DFT results

Within GGA-PBEsol, hexagonal lanthanum scandate (space group P-6m2) is found to have a modulus of rigidity (Hill average) of 37.24 GPa, a Young's modulus (Voigt–Reuss–Hill average) of 101.0 GPa, an elastic stiffness c11 of 157.3 GPa, an elastic stiffness c12 of 104.1 GPa and an elastic stiffness c13 of 51.23 GPa. tetragonal CsAgBr3 (space group I4/mmm) was studied in HSEsol, where its computed minimum direct band gap equals 0.32 eV, its mass density equals 4.97 g/cm^3 and its energy above the convex hull of competing phases equals -5 meV per atom. Within r²SCAN, orthorhombic barium cerate (space group Pnma) (non-spin-polarized) is found to have a volume per atom of 17.1 Å3/atom. Measurements on BaCeO3 (Pnma) find a volume of 17.02 Å³/atom (298 K, diffraction). ScAlN2 (space group P4/mmm) (-1.5% uniaxial strain along [110], other dimensions held) was studied in DFT-LDA, where its CBM effective mass equals 0.18 m_e. Mg2RuH6 (space group P-3) was studied in r²SCAN, where its volume per atom equals 10.9 Å3/atom. hexagonal lithium phosphide (space group P63/mmc) (ε_biax = +1% in the (0001) plane) was studied in PBEsol+D3, where its lowest q = 0 optical phonon frequency ν_opt (minus sign if imaginary) equals 125.3 1/cm. orthorhombic Sr2Fe(CN)2 (space group Amm2) was studied in r²SCAN, where its formation energy equals -0.36 eV atom⁻¹. rhombohedral magnesium germanium nitride (space group R3m) (ε_biax = -1% in the (0001) plane) was studied in GGA-PBE, where its out-of-plane strain normal to (0001) equals 0.374 %. Within r²SCAN, a neutral oxygen vacancy defect in rhombohedral zinc gallate (space group R3m) (oxygen chemical potential at its upper limit) is found to have a defect formation energy of 4.90 eV. rhombohedral ordered Sc0.5In0.5N (space group R3m) was studied in vdW-DF-cx (remark: without LO-TO splitting), where its top zone-centre optical mode equals 583 1/cm. Within r2SCAN+rVV10, for one domain at 0 K, rhombohedral perovskite rubidium germanium iodide is found to have an absolute c-axis piezoelectric strain coefficient d33 of 84.6 pC/N. tetragonal TiAlRu2 (space group P4/mmm) was studied in MACE-MPA-0 (machine-learned potential), where its formation energy equals -0.75 eV atom⁻¹. rock-salt YS (space group Fm-3m) was studied in DFT-LDA, where its K0 equals 111 GPa. In experiments on it, the bulk modulus is 96.9 GPa (single crystal, sound velocity at 30 MHz). trigonal NbMoCN (space group P3m1) was studied in SevenNet-0 (machine-learned potential) (remark: without LO-TO splitting), where its top zone-centre optical mode equals 683 1/cm. body-centered tetragonal indium (biaxially strained by +1.5% in the (001) plane, cell otherwise fixed) was studied in DFT-LDA, where its basal-plane resistivity scaling figure of merit (ρ0λ) equals 7.183 10⁻¹⁶ Ω m² and its c-axis resistivity–mean free path product equals 7.667 10⁻¹⁶ Ω m². Within PBE0@PBE, trigonal ordered Mg0.5Cd0.5S (space group P3m1) (uniaxial ε_[0001] = +3%, ε⊥ = 0) is found to have a computed bandgap of 3.53 eV.